Q: What does DFT-HSE06 give for interstitial H in MgSiAsP (space group Cc)?
A: The E(-/+) - E_VBM is 1.32 eV and the E_CBM - E(-/+) is 0.54 eV.

Q: What does DFT-HSE06 give for Te vacancy in SnGeTe2 (space group Pnma) (remark: further charges may be stable)?
A: The E(0/2+) - E_VBM is 0.20 eV and the E_CBM - E(0/2+) is 0.40 eV.

Task: estimate the DFT-r2SCAN result for a complex of H at an interstitial site and a Ta-on-Hf substitution in ordered Hf0.5Zr0.5O2 (space group Pc) (alloy with ordered site occupancy) (remark: some electrons of Ta_Hf–H_i(-3) may be the host's own).
Answer: pairing energy (Ta_Hf^2- + H_i^- ⇌ (Ta_Hf-H_i)^3-, energy cost of separating the pair) 0.48 eV

Q: What does r²SCAN+D3(BJ) give for spinel CdAl2O4 (space group Fd-3m)?
A: The lowest optical phonon frequency at Γ (imaginary shown as negative) is 141.9 cm⁻¹, the average high-frequency dielectric constant is 3.431, the directionally averaged long-wavelength refractive index is 1.852 and the birefringence Δn (n_e − n_o) is 0.000.

Q: What does DFT-r2SCAN give for the zirconium manganese germanide ZrMn6Ge6 (space group P6/mmm)?
A: The modulus of rigidity (G) is 103 GPa and the Young's modulus E is 250 GPa.

Task: estimate the r²SCAN+rVV10 result for the tin selenide Sn2Se3 (space group Pnma).
Answer: calculated smallest valence-to-conduction band separation at the same k-point 0.93 eV and calculated band gap with SOC 0.65 eV

Q: What does PET-OMat-S (machine-learned potential) give for ordered Na0.5Li0.5BeSb (space group P-3m1)?
A: The lowest optical phonon frequency at Γ (imaginary shown as negative) is 47.48 cm⁻¹.

Task: estimate the r²SCAN+rVV10 result for AsPSr3 (space group P21/c).
Answer: b-axis hole mass m_h,b 1.2 m₀, effective mass of holes at 2° to the c-axis 1.6 m₀ and hole effective mass at 2° from the a* axis 22 m₀

Task: estimate the DFT-r2SCAN result for Lu2S3 (space group R-3c).
Answer: valence-band hole effective mass within the ab plane 1.0 m₀ and hole effective mass along the c axis 1.1 m₀

Q: What does DFT-r2SCAN give for CoRuSb6 (space group C2/m)?
A: The principal component of the electric field gradient at the cobalt site is -0.83 ×10²¹ V/m², the asymmetry parameter of the electric field gradient at Co is 0.93, the Co quadrupolar coupling constant C_Q (absolute value) is 8.47 MHz, the frequency of the uppermost Co NQR line is 1.64 MHz, the principal component of the electric field gradient at the ruthenium site is 3.32 ×10²¹ V/m² and the asymmetry parameter of the electric field gradient at Ru is 0.17.

Q: What does r²SCAN+rVV10 give for the silver iridium chloride Ag6IrCl12 (space group R-3)?
A: The plasma frequency ω_p is 1.19 eV, the rms Fermi velocity ⟨v_F²⟩^(1/2) is 1.58 ×10⁵ m/s, the resistivity–mean free path product (ρλ) is 59.7 ×10⁻¹⁶ Ω m², the smallest principal plasma frequency is 0.53 eV, the largest principal plasma frequency is 1.40 eV and the product of resistivity and electron mean free path along the most favourable axis is 43.9 ×10⁻¹⁶ Ω m².

Q: What does SevenNet-l3i5+D3(BJ) (machine-learned potential) give for Cl4SSc4Se3 (space group Fmm2) (+2% (001) biaxial strain, out-of-plane dimension fixed)?
A: The lowest optical phonon frequency at Γ (imaginary shown as negative) is 71.35 cm⁻¹.

Task: estimate the DFT-r2SCAN result for the potassium strontium cadmium antimonide K2SrCdSb2 (space group Pmc21).
Answer: modulus of rigidity (G) 15 GPa and Young's modulus E 38 GPa

Q: What does DFT-PBEsol give for LaYInCd (space group F-43m)?
A: The lowest optical phonon frequency at Γ (imaginary shown as negative) is 86.36 cm⁻¹.

Q: What does DFT-PBEsol give for the cobalt germanide CoGe2 (space group Cmce)?
A: The lowest optical phonon frequency at Γ (imaginary shown as negative) is 113.3 cm⁻¹.

Task: estimate the DFT-r2SCAN result for the yttrium rhodium carbide YRhC2 (space group Amm2).
Answer: abs. cross section per particle volume (small sphere in water, 400–700 nm) 13 μm²/μm³ and abs. cross section per particle volume (small sphere in water, 700–1350 nm) 6.3 μm²/μm³

Q: What does r²SCAN+U give for CrGaGeO6 (space group P42nm)?
A: The r.m.s. amplitude of thermal vibration of Ga along the c-axis at T = 298 K is 0.054 Å, the square root of the mean-square displacement (MSD) of Ga along an axis normal to c at 298 K is 0.065 Å, the r.m.s. amplitude of thermal vibration of Cr along the c-axis at T = 298 K is 0.050 Å, the square root of the mean-square displacement (MSD) of Cr along an axis normal to c at 298 K is 0.062 Å, the r.m.s. amplitude of thermal vibration of Ge along the c-axis at T = 298 K is 0.052 Å and the square root of the mean-square displacement (MSD) of Ge along an axis normal to c at 298 K is 0.060 Å.

Q: What does r²SCAN shifted to the HSE06 gap give for CaAl2SiO6 (space group C2/c)?
A: The photon energy hν at the 1 per micron onset of direct absorption is 6.87 eV, the calculated blueshift of the absorption onset from the bandgap is 0.73 eV, the photon energy hν at the 10 per micron onset of direct absorption is 7.74 eV, the direct optical absorption coefficient α at λ = 589 nm is 0.00 per μm and the photovoltaic efficiency limit of a 0.5 μm film from direct optical transitions is 0.0 %.

Q: What does DFT-PBEsol give for ZrFeCo4 intermetallic (space group F-43m) ((001)-plane biaxial strain: -3.6%)?
A: The E_strain is 32.43 meV per atom and the mean in-plane stress σ_∥ (positive = tensile) is -11.94 GPa.

Task: estimate the DFT-PBEsol result for NbNi2 intermetallic (space group Fd-3m).
Answer: polycrystalline Poisson's ratio ν (Hill average) 0.315, polycrystalline longitudinal sound velocity 6.248 km/s, polycrystalline transverse sound velocity 3.246 km/s and Debye temperature Θ_D from the average sound velocity 465.9 K

Q: What does rVV10 give for a sheet of BrCoSe (space group Pmmn) (1-layer slab)?
A: The cleavage energy is 0.37 J/m2.

Q: What does DFT-r2SCAN give for Zr4RhPd intermetallic (space group Cmmm)?
A: The avg. Bader vol. (Zr) is 17.2 Å³, the avg. Bader vol. (Rh) is 24.1 Å³ and the avg. Bader vol. (Pd) is 22.6 Å³.

Task: estimate the DFT-r2SCAN result for LaYPd4In2 intermetallic (space group P-6m2).
Answer: spectral extent of optical hyperbolicity 0.00 eV and interband ε_2 averaged over 800–2500 nm 25

Task: estimate the optB88-vdW result for Ge4PbSn (space group Imm2) (pressure: 3 GPa).
Answer: lowest optical phonon frequency at Γ (imaginary shown as negative) 16.86 cm⁻¹

Task: estimate the r²SCAN+U result for Li2NiO4Si (space group Pc).
Answer: m_e* at 13° from the (100) plane normal 7.5 m₀

Task: estimate the r²SCAN+U fit to orders result for AlCr7O12 (space group P3) (transition: Curie).
Answer: Curie temperature T_C in the mean-field approximation (energy-mapping method) 885 K and paramagnetic Curie temperature θ_p by total-energy mapping of magnetic orders -384 K

Task: estimate the r²SCANh result for Ge2S6Si (space group Ibam).
Answer: calculated bandgap energy 2.68 eV

Task: estimate the DFT-HSE06 result for Cd2TaN3 (space group Cmc21).
Answer: directional harmonic mean hole mass ⟨1/m_h*⟩⁻¹ 1.319 m₀

Q: What does DFT-PBEsol give for Fe3Pd intermetallic (space group Immm)?
A: The net spin moment is 2.10 Bohr magnetons per atom.

Task: estimate the r²SCAN+U result for the bismuth nickel titanium oxide Bi2NiTiO6 (space group R3).
Answer: slope of E_g versus pressure -29.4 meV/GPa, calculated change in band gap per unit volumetric strain 3.11 eV, calculated V(∂E_g^dir/∂V) 4.32 eV, logarithmic volume derivative of the magnetic moment 0.01 and bulk modulus (K) 106 GPa

Task: estimate the DFT-r2SCAN result for TaRu6Ga5 intermetallic (space group Cmmm).
Answer: modulus of rigidity (G) 110 GPa, Young's modulus E 286 GPa, Poisson ratio 0.30, theoretical density 11.4 g cm⁻³, bulk modulus (K) 238 GPa and universal anisotropy index (5G_V/G_R + K_V/K_R − 6) 0.06

Q: What does CHGNet 0.3.0 (machine-learned potential) give for wurtzite TeZn?
A: The V/N is 29.6 Å3/atom.
Experimentally, TeZn (P63mc) has a volume of 27.59 Å³/atom (diffraction).